Simulation summary

Co3Cu2 (R-3m) by DFT (PBEsol) -> magnetic moment per atom 0.96 μ_B/atom
MgRuF6 (R-3) by DFT (r2SCAN) -> centroid of the Mg-projected phonon DOS 327 cm-1, centroid of the Ru-projected phonon DOS 279 cm-1, centroid of the F-projected phonon DOS 312 cm-1
C22H30N4O6 (P-1) by r2SCAN+rVV10 -> shortest H–O distance 1.00 Å, shortest C–H distance 1.08 Å, shortest C–O distance 1.24 Å, shortest C–N distance 1.31 Å, d_NN(C–C) 1.38 Å
TaN(11-20) [P-62m] on cubic ZnSe2(100) by r2SCAN+rVV10 -> shortest nearest-neighbor distance across the interface 2.02 Å
YFeSi (Pnma) by DFT (r2SCAN) -> mean atoms-in-molecules (AIM) charge on Y 1.59 e, mean atoms-in-molecules (AIM) charge on Fe -0.26 e, mean atoms-in-molecules (AIM) charge on Si -1.33 e
L12 Cu3Au (Pm-3m) by DFT (r2SCAN) -> work of adhesion to MgO(001) (r2SCAN) 0.46 J m-2, wetting ratio on MgO(001) (r2SCAN) 0.15
monoclinic Ga2Se3(010) on rhombohedral BaTiO3(11-20) by r2SCAN+rVV10 -> work of separation 1.00 J m-2, shortest nearest-neighbor distance across the interface 1.88 Å, interface dipole barrier 1.41 eV
Cu2GeTe3 (Imm2), +1% uniaxial strain along [001] by DFT (r2SCAN) -> a-axis length 4.268 Å, b 12.62 Å, c lattice constant 5.991 Å, crystal density 5.998 g/cm³, average nearest-neighbor distance ⟨d_NN⟩ 2.568 Å, shortest Ge nearest-neighbour distance 2.616 Å [observed: Cu2GeTe3 (Imm2): a = 4.212 Å (X-ray powder diffraction, on the paper's own axes); unstrained Cu2GeTe3 (tetragonal): density 5.95 g/cm³]
VGaSi2 (C2) by DFT (r2SCAN) (remark: the magnetic order is undecided) -> maximum on-site magnetic moment 0.20 Bohr magnetons, saturation magnetization 0.03 T, magnitude of the spin polarisation P at the Fermi energy 12 %, energy by which FM order is favored over the best competing order 1 meV per magnetic atom
CaTaN2 (R-3m) by DFT (PBEsol) -> density of states within about 0.2 eV of the Fermi energy 0.317 states/eV per atom, average v_F 6.018 10⁵ m/s, arithmetic mean of the Voigt and Reuss shear moduli 156.5 GPa, E_VRH 377.6 GPa, elastic stiffness constant C11 435.3 GPa, elastic stiffness constant C12 101.5 GPa
Sc2GaN (R-3m) by DFT (r2SCAN) -> Ga quadrupolar coupling constant C_Q (absolute value) 75.5 MHz, highest NQR transition frequency for Ga 37.7 MHz, electric field gradient V_zz at N 0.17 ×10²¹ V/m², η of the EFG at N 0.00, N quadrupolar coupling constant C_Q (absolute value) 0.084 MHz, highest NQR transition frequency for N 0.063 MHz
NaHgSe (C2/m) by HSE12 -> calculated E_g^dir 2.514 eV, reciprocal of the direction-averaged inverse hole effective mass 0.502 m_0